Computed values

LiBrF4 [I-4]
functional: DFT-PBEsol
lowest Γ-point phonon frequency excluding acoustic modes (imaginary reported as negative): 100.3 cm^-1
⟨ε∞⟩: 2.244
n_avg (long-wavelength limit, mean over directions): 1.498
extraordinary minus ordinary refractive index: -0.259

Hg4BeSe2Te3 [Imm2]
functional: DFT-PBEsol
lowest Γ-point phonon frequency excluding acoustic modes (imaginary reported as negative): 10.85 cm^-1

V2Co [Fmmm]
functional: DFT-r2SCAN
lowest Γ-point phonon frequency excluding acoustic modes (imaginary reported as negative): 172.9 cm^-1

La4GaSnGe4 [P4/m]
functional: PET-OMat-S (machine-learned potential)
lowest Γ-point phonon frequency excluding acoustic modes (imaginary reported as negative): 48.13 cm^-1

TlSbF6 [R-3m], +1.5% shear strain between [1-100] and [11-20]
functional: DFT-r2SCAN
lowest Γ-point phonon frequency excluding acoustic modes (imaginary reported as negative): 30.52 cm^-1
⟨ε∞⟩: 2.355
n_avg (long-wavelength limit, mean over directions): 1.534

YGa3N4 [R3m]
functional: DFT-PBEsol
lowest Γ-point phonon frequency excluding acoustic modes (imaginary reported as negative): 41.27 cm^-1

Cd5SSe3Te [R3m], at 2 GPa
functional: PET-OMAD-S (machine-learned potential)
lowest Γ-point phonon frequency excluding acoustic modes (imaginary reported as negative): 17.54 cm^-1

MgZn4Se3Te2 [R3m]
functional: PET-MAD-S 1.6 (machine-learned potential)
lowest Γ-point phonon frequency excluding acoustic modes (imaginary reported as negative): 28.94 cm^-1

VWRhNi [Pmmm], on the lattice of VWRhPt
functional: DFT-PBEsol
lowest Γ-point phonon frequency excluding acoustic modes (imaginary reported as negative): 115.6 cm^-1

CsSbCl6 [R-3]
functional: DFT-r2SCAN
lowest Γ-point phonon frequency excluding acoustic modes (imaginary reported as negative): 39.95 cm^-1

BaCoAsO6 [P312], in the BaRhAsO6 lattice
functional: SOGGA
lowest Γ-point phonon frequency excluding acoustic modes (imaginary reported as negative): 82.61 cm^-1

Sc2FeRuIn2 [Amm2], +1.2% uniaxial strain along [100]
functional: DFT-r2SCAN
lowest Γ-point phonon frequency excluding acoustic modes (imaginary reported as negative): 111.8 cm^-1

SrPdCd [P-6m2]
functional: DFT-PBEsol
lowest Γ-point phonon frequency excluding acoustic modes (imaginary reported as negative): 66.85 cm^-1

Mg3TaN3 [Cmcm], +2% biaxial strain in the (100) plane, other dimensions held
functional: MACE-MPA-0 (machine-learned potential)
lowest Γ-point phonon frequency excluding acoustic modes (imaginary reported as negative): 34.28 cm^-1

tetragonal zircon BiVO4, +0.75% isotropic strain within the (001) plane
functional: DFT-PBEsol
lowest Γ-point phonon frequency excluding acoustic modes (imaginary reported as negative): 70.19 cm^-1

Hf2ZnN [R-3m]
functional: PET-OMat-S (machine-learned potential)
lowest Γ-point phonon frequency excluding acoustic modes (imaginary reported as negative): 105.9 cm^-1

Nb4Si3GeS4 [I-42m]
functional: r2SCAN+D3(BJ)
lowest Γ-point phonon frequency excluding acoustic modes (imaginary reported as negative): 102.8 cm^-1

Ba4SbP [P4/mmm]
functional: DFT (LDA)
lowest Γ-point phonon frequency excluding acoustic modes (imaginary reported as negative): -34.20 cm^-1

Fe4CoAl2 [R-3m]
functional: EAM (force field)
lowest Γ-point phonon frequency excluding acoustic modes (imaginary reported as negative): 150.2 cm^-1

PtAu4 [I4/m]
functional: PET-OMAD-S (machine-learned potential)
lowest Γ-point phonon frequency excluding acoustic modes (imaginary reported as negative): 82.27 cm^-1

1T-SnSe2 [P-3m1], +2.25% uniaxial strain along [1-100]
functional: r2SCAN+D3(BJ)
lowest Γ-point phonon frequency excluding acoustic modes (imaginary reported as negative): 121.8 cm^-1
Tr(κL)/3 at 300 K: 6.232 W/m·K
phonon thermal conductivity perpendicular to the c-axis at 300 K: 8.554 W/m·K
Tr(κL)/3 at 300 K with zero isotopic mass variance: 6.337 W/m·K
expt.: unstrained SnSe2 (P-3m1): thermal conductivity = 6.9 W/(m K) (single crystal, in the basal plane, 300 K, laser flash)

Pt3Pd [I4/mmm], +3% isotropic strain within the (001) plane
functional: PET-OMAD-S (machine-learned potential)
lowest Γ-point phonon frequency excluding acoustic modes (imaginary reported as negative): 116.8 cm^-1

Zr3Au3Cu2 [P-62m]
functional: DFT-PBEsol
lowest Γ-point phonon frequency excluding acoustic modes (imaginary reported as negative): 74.66 cm^-1

Sn7C [Pm], shear strain of +1.8% between the [001] and [010] directions
functional: SevenNet-l3i5 (machine-learned potential)
lowest Γ-point phonon frequency excluding acoustic modes (imaginary reported as negative): 29.61 cm^-1

Sr6Al2O [Fm-3m]
functional: DFT-HSE06
lowest Γ-point phonon frequency excluding acoustic modes (imaginary reported as negative): -39.47 cm^-1

CaNi3In2 [P6/mmm]
functional: PET-OMat-S (machine-learned potential)
lowest Γ-point phonon frequency excluding acoustic modes (imaginary reported as negative): -76.35 cm^-1

Ni2AgGe [P4/mmm]
functional: DFT-HSE06
remark: doubtful: it relaxed to a cell whose proportions differ from the given one's by over 8%
lowest Γ-point phonon frequency excluding acoustic modes (imaginary reported as negative): -40.56 cm^-1

Ag2Cu [I4/mmm]
functional: DFT-HSE06
lowest Γ-point phonon frequency excluding acoustic modes (imaginary reported as negative): 88.45 cm^-1

MgGa2SnN4 [I-42m]
functional: r2SCAN+D3(BJ)-ATM
lowest Γ-point phonon frequency excluding acoustic modes (imaginary reported as negative): 176.8 cm^-1
⟨ε∞⟩: 5.690
n_avg (long-wavelength limit, mean over directions): 2.385

SrV2PdO8 [P-3]
functional: LDA+U
lowest Γ-point phonon frequency excluding acoustic modes (imaginary reported as negative): 53.79 cm^-1
⟨ε∞⟩: 5.848
n_avg (long-wavelength limit, mean over directions): 2.418
extraordinary minus ordinary refractive index: -0.196

Cd4SSe3 [Pm]
functional: DFT-PBEsol
lowest Γ-point phonon frequency excluding acoustic modes (imaginary reported as negative): 33.49 cm^-1

Hg4Se3S [Amm2], at 4 GPa
functional: SG4
lowest Γ-point phonon frequency excluding acoustic modes (imaginary reported as negative): -28.24 cm^-1